Calculated properties

LaTi2Ir3 in P4/mmm by SevenNet-l3i5 (machine-learned potential) => lowest optical phonon frequency at Γ (imaginary shown as negative) 35.97 1/cm
trigonal Ag3KSe2 in P-3m1, #164 by PET-MAD-S 1.6 (machine-learned potential) => lowest optical phonon frequency at Γ (imaginary shown as negative) 37.31 1/cm, average κL at 300 K 0.455 W/(m K), 300 K lattice thermal conductivity (LTC) transverse to the c axis 0.562 W/(m K), c-axis κ_lat at 300 K 0.242 W/(m K), average lattice thermal conductivity of the isotopically pure crystal at 300 K 0.456 W/(m K); vs lab value: Ag3KSe2 (C2/m): thermal conductivity = 0.4 W/(m K) (295 K, approximate value from the abstract)
NiTi in P21/m, +2% uniaxial strain along [100] by HSE06 => lowest optical phonon frequency at Γ (imaginary shown as negative) 154.9 1/cm
orthorhombic PbSnSi2O8 in Cmm2, #35 by PBEsol => lowest optical phonon frequency at Γ (imaginary shown as negative) 100.1 1/cm